DFT results

When Ba₃YHf₂O₉ [P3̄m1] is calculated with DFT (r2SCAN), the mean net atomic charge of Ba from Bader analysis is 1.59 e, the mean net atomic charge of Y from Bader analysis is 2.20 e, the mean net atomic charge of Hf from Bader analysis is 2.68 e and the mean net atomic charge of O from Bader analysis is -1.37 e.

When YBiSe₃ [P2₁/m] is calculated with HSE06 + SOC, the Seebeck coefficient along the maximum-conductivity direction at zero doping and T = 600 K is 183 μV K⁻¹, the Seebeck coefficient along the maximum-conductivity direction at zero doping and T = 900 K is 96 μV K⁻¹, the intrinsic Seebeck coefficient along the second most conductive axis at 600 K is -485 μV K⁻¹, the intrinsic Seebeck coefficient along the second most conductive axis at 900 K is -340 μV K⁻¹, the undoped Seebeck coefficient along the third-best conducting direction at 600 K is 301 μV K⁻¹ and the undoped Seebeck coefficient along the third-best conducting direction at 900 K is 326 μV K⁻¹.

We ran hybrid DFT (HSE06) on cubic K₂TeBr₆ [Fm3̄m] and found that its computed smallest direct band-gap energy E_g,dir is 2.73 eV, its computed fundamental gap including spin–orbit effects is 2.28 eV and its computed smallest same-k valence-to-conduction gap with SOC is 2.62 eV. In experiments on K2TeBr6 (P21/c), the optical gap is 2.17 eV (optical).

When Ba₃Sc(CO₃)F₇ [Cmcm] is calculated with DFT (r2SCAN) (remark: has imaginary modes; without LO-TO splitting), the highest-frequency Γ mode without LO–TO splitting is 1573 cm-1.

When Ge on the Lu site in Lu₆Ge₄O₁₇ [P2/c] (site 4g at 0.33 0.41 0.69) is calculated with r2SCAN with HSE06 band edges (remark: further charges may be stable), the PL band width W(300 K) for hole capture by the -1 state is 0.70 eV.

We ran DFT-PBEsol on MgSc₂Se₂S₂ [C2] and found that its lowest optical-branch frequency at the BZ center (negative for an imaginary mode) is 69.32 cm-1, its average ε_∞ is 5.313 and its n_∞ (orientational average) is 2.305.

When La₂NiGeO₆ [C2/m] is calculated with r2SCAN+U, the atomic volume is 11.8 Å³/atom.

We ran r2SCAN+rVV10 on Nb₂MoTe₆ [C2/m] and found that its ρλ product along the least favorable axis is 137 ×10⁻¹⁶ Ω m².

When Ge–Se glass (45 at.% Ge and 55 at.% Se) is calculated with r2SCAN+rVV10 (remark: a learned potential made the glass), the mass density is 4.620 g/cm^3, the modulus of elasticity is 24.748 GPa, the average coordination number Z is 2.893, the bond length averaged over all bonds is 2.466 Å and the ΔE_f is -0.150 eV atom⁻¹.

We ran r2SCAN+U+rVV10 on In₂CrTiF₈ [P1̄] and found that its net spin moment is 0.00 μ_B/atom.

We ran r2SCAN+rVV10 with HSE06 band edges on Pbam Pb3O4(100) on Fm-3m CaF2(111) and found that its valence band discontinuity ΔE_v (positive if higher in the film) is 3.42 eV and its conduction band discontinuity ΔE_c (positive if higher in the film) is -4.33 eV.

When KLiCdO₂ [C2/m] is calculated with DFT (LDA), the atomic volume is 14.4 Å³/atom.

We ran r2SCAN+rVV10 with HSE06 band edges on S on P's site in Sr3AlP3 [Cmce] (site 16g at 0.16 0.2 0.62) (remark: further charges may be stable) and found that its charge-state transition level (+/0) referenced to the VBM is 1.76 eV and its charge-state transition level (+/0) under the CBM is 0.03 eV.

We ran r2SCAN+rVV10 on Nb2NiSe2S4 [C2/m] (at 300 K) and found that its cubic force at classical thermal amplitudes (% of harmonic) is 15, its percent 4-phonon contribution to τ⁻¹ of heat-carrying phonons is 5 and its percentage contribution of tunneling to thermal conductivity is 1.

When MgAu₆Zn₆ [P6/mmm] is calculated with DFT (r2SCAN), the ⟨V_Bader⟩(Mg) is 6.5 Å3, the ⟨V_Bader⟩(Au) is 22.4 Å3 and the ⟨V_Bader⟩(Zn) is 11.7 Å3.

When SrMg₂O₃ [Immm] is calculated with DFT (r2SCAN), the electric field gradient (EFG) V_zz at strontium nuclei is 4.12 ×10²¹ V/m², the EFG asymmetry parameter η at the Sr site is 0.12, the magnitude of the Sr quadrupole coupling constant is 30.4 MHz, the maximum strontium nuclear quadrupole resonance (NQR) frequency is 5.06 MHz, the electric field gradient (EFG) V_zz at magnesium nuclei is 0.96 ×10²¹ V/m² and the EFG asymmetry parameter η at the Mg site is 0.12.

We ran r2SCAN+rVV10 on chalcopyrite CdGeAs₂ and found that its average phonon frequency is 159 cm-1, its Debye temperature from the mean phonon frequency is 306 K, its widest phononic band gap is 30 cm-1, its zero-point energy is 29.6 meV/atom and its specific heat c_v at 298 K is 0.281 J/(g K). Measurements on CdGeAs2 (I-42d) find a Debye temperature of 240.9 K (chalcopyrite, calorimetric, extrapolated to 0 K).

We ran DFT (r2SCAN) on Y₃Pd₇Si₄ [C2/m] and found that its Pd–Si nearest-neighbor distance is 2.43 Å and its Y–Si nearest-neighbor distance is 2.96 Å.

We ran r2SCAN+rVV10 on Ge–Se–S glass (33 at.% Ge, 30 at.% Se and 37 at.% S) (remark: a learned potential made the glass; this method failed its lab check; its conductivities tend to be low) and found that its thermal conductivity at 600 K from Allen-Feldman theory is 0.180 W m⁻¹ K⁻¹.

When Cd7Te6S [R3m] is calculated with r2SCAN, harmonic, the frequency of the lowest-lying optic mode at the Brillouin-zone centre (r²SCAN, imaginary taken as negative) is 17 cm-1, the r2SCAN frequency of the highest-lying Γ phonon before the LO-TO correction is 269 cm-1, the min. cell-doubling phonon freq. (r2SCAN, imaginary as negative) is 9 cm-1, the r2SCAN most negative phonon frequency (0 if no imaginary modes) is 0 cm-1, the max. phonon freq. (r2SCAN) is 276 cm-1 and the avg. phonon freq. (DFT, r2SCAN) is 107 cm-1.

When the In₀.₆₈₇₅Ga₀.₃₁₂₅As/In₀.₂₅Al₀.₇₅As₀.₅Sb₀.₅ interface, (001) orientation, at the in-plane lattice constant of In₀.₇₅Al₀.₂₅As is calculated with HSE06 + SOC, the conduction band discontinuity ΔE_c (positive if higher in the second layer) is 1.18 eV, the valence band discontinuity ΔE_v (positive if higher in the first layer) is -0.0421 eV, the computed band gap E_g of the first layer is 0.405 eV and the computed band gap E_g of the second layer is 1.54 eV.

When MnAsSe [Pmn2₁] is calculated with r2SCAN + SOC, the orbital magnetic moment of selenium with spins along the b axis is 0.000 Bohr magnetons and the Se orbital magnetic moment (spin quantization axis along c) is 0.003 Bohr magnetons.

When AgInTeS [I212121] (+1% uniaxial strain along [100]) is calculated with HSE06@PBE, the computed energy band gap is 1.06 eV.

When Pd₅Se [C2/m] is calculated with DFT (r2SCAN), the DOS(E_F) is 0.80 per eV per atom.

When BaGaH5 [P21] is calculated with DFT (r2SCAN), the ω_LO,max is 2013 cm-1.

When Pt2In3 [P-3m1] is calculated with PBEsol + SOC, the electron–phonon coupling constant λ is 0.21, the percentage of the electron-phonon coupling constant λ from the three lowest branches is 35 %, the superconducting transition temperature is 0.00 K, the anisotropic T_c is 0.00 K, the electronic specific heat coefficient γ including electron-phonon enhancement is 2.9 mJ/(K² mol of formula units) and the total density of states at E_F (spin up + spin down) is 0.20 per eV per atom.

We ran hybrid DFT (HSE06) on Ge₂SiAs₃ [C2/m] and found that its computed energy band gap is 1.10 eV.

We ran DFT (r2SCAN) on LiCrZrS4 [Imma] and found that its conduction-band effective mass is 0.65 m_0.

We ran DFT (r2SCAN) on Rb₂PdF₆ [Fm3̄m] and found that its strongest IR peak position is 596 cm-1, its integrated intensity of the strongest infrared absorption band is 788 km/mol, its total integrated IR intensity is 1027 km/mol and its ω_LO,max is 628 cm-1.

We ran BEEF-vdW on LaTi2Zn9 [R-3m] and found that its electronic density of states near the Fermi level (within about 0.4 eV) is 0.537 states/eV per atom, its spin polarization near the Fermi level is -12.58 % and its maximum site-projected spin moment is 0.926 Bohr magnetons.

When Tb₃Co₂Ge₇ [Cmmm] is calculated with DFT (r2SCAN), the formation energy per atom is -0.59 eV atom⁻¹.

We ran DFT (r2SCAN) on ZrAl₄C₄ [P3̄m1] and found that its √⟨v_F²⟩ is 3.21 10⁵ m/s, its ħω_p,a is 2.22 eV, its ω_p,b is 2.22 eV and its plasma frequency along the c axis is 0.38 eV.